| Crystal | Space group | System | experimental value | Theory | Remark | Result |
|---|---|---|---|---|---|---|
| epsilon-Ti2N | - | +1.5% strain applied along the [110] axis | - | GFN1-xTB (tight binding) | - | elastic strain energy 0.774 meV/atom; axial stress under uniaxial loading (tensile positive) 1.206 GPa |
| ferroelectric LiNbO3 | R3c | O vacancy | - | r²SCAN with HSE06 band edges | further charges may be stable | no-phonon line energy for hole trapping by the defect in charge state +1 4.04 eV; relaxation energy for hole capture in charge state +1 0.80 eV; average phonon energy ⟨ħω⟩ for hole trapping at a defect of charge +1 68 meV; Huang–Rhys factor (lower bound) for hole capture in the +1 charge state 11.8; classical barrier ΔEb for non-radiative hole capture in the +1 charge state 3.26 eV; emission peak energy for radiative hole capture in charge state +1 3.24 eV |
| Be1 Ge2 N4 Zn1 | I-4, #82 | Al substituting for Be (AlBe), atomic chemical potentials pinned by the products of host decomposition | - | r²SCAN with HSE06 band edges | - | defect formation energy of the +1 charge state for EF at the valence band edge -1.79 eV; defect formation energy of the 0 charge state for EF at the valence band edge 2.00 eV |
| Al1 C1 O2 Ti4 | P63/mmc, #194 | - | - | DFT (r2SCAN) | - | EFG tensor eigenvalue Vzz for O -0.47 ×10²¹ V/m²; electric field gradient asymmetry η at the oxygen nucleus 0.00; size of the O NMR quadrupolar coupling CQ 0.290 MHz; highest O NQR frequency 0.087 MHz |
| Hf1 Mg1 O3 | R-3, #148 | - | - | DFT (r2SCAN) | - | enthalpy of formation -3.4 eV per atom |
| Co1 Nb1 O4 | I41md, #109 | - | Co1 Nb1 O4 (C2/m): volume 11.76 Å³/atom (diffraction) | r²SCAN+rVV10 | - | volume per atom 10 Å^3/atom |
| zeta-Nb2O5 | - | valence-band holes | - | HSE06+SOC | - | thermopower at 300 K for a doping level of 1e+18 cm⁻³ 663 μV/K; thermopower at 300 K for a doping level of 1e+19 cm⁻³ 465 μV/K; thermopower at 300 K for a doping level of 1e+20 cm⁻³ 269 μV/K; thermopower at 300 K for a doping level of 1e+21 cm⁻³ 100 μV/K |
| Au3SnP7 | P21/m | (010) surface, ending in half a plane of AuSnP over Au | - | DFT (r2SCAN) | - | outward displacement of the outermost Au atoms relative to the slab centre -0.35 Å; outward displacement of the outermost Sn atoms relative to the slab centre -0.33 Å; outward displacement of the outermost P atoms relative to the slab centre -0.02 Å |